Laboratory data

Os (hcp, P63/mmc, 2 atoms per cell, 298 K) by measurement -> unit cell volume 28.09 Å³
SrFe0.5Ti0.5O3 (alloy, cubic perovskite, doubled cell, Fm-3m, Z = 8, powder, 298 K, annealed in nitrogen) by measurement -> unit cell volume 478.3 Å³
MnSb (P63/mmc, Z = 2, diffraction) by measurement -> unit cell volume 86.28 Å³
NdN (NaCl type, Fm-3m, 8 atoms per cell) by measurement -> unit cell volume 135.1 Å³
SmOF (rhombohedral, R-3m, hexagonal axes, 18 atoms per cell) by measurement -> unit cell volume 257.1 Å³
ZnO (rock-salt (NaCl), Fm-3m, Z = 4, metastable, retained after pressure release, energy-dispersive X-ray diffraction) by measurement -> unit cell volume 78.4 Å³
SbCl5 (P21/c, 48 atoms per cell, diffraction) by measurement -> unit cell volume 1309 Å³
GdZn (CsCl type, Pm-3m, 2 atoms per cell) by measurement -> unit cell volume 46.73 Å³
RbNb4Cl11 (Pmma, 32 atoms per cell, diffraction) by measurement -> unit cell volume 736.2 Å³
Al4C3 (D71, R-3m, hexagonal axes, 21 atoms per cell) by measurement -> unit cell volume 239.5 Å³
Cd(GaS2)2 (I-4, Z = 2, single crystal) by measurement -> unit cell volume 314.4 Å³
Cu2ZnGeSe4 (stannite, I-42m, 16 atoms per cell, 300 K) by measurement -> unit cell volume 347.7 Å³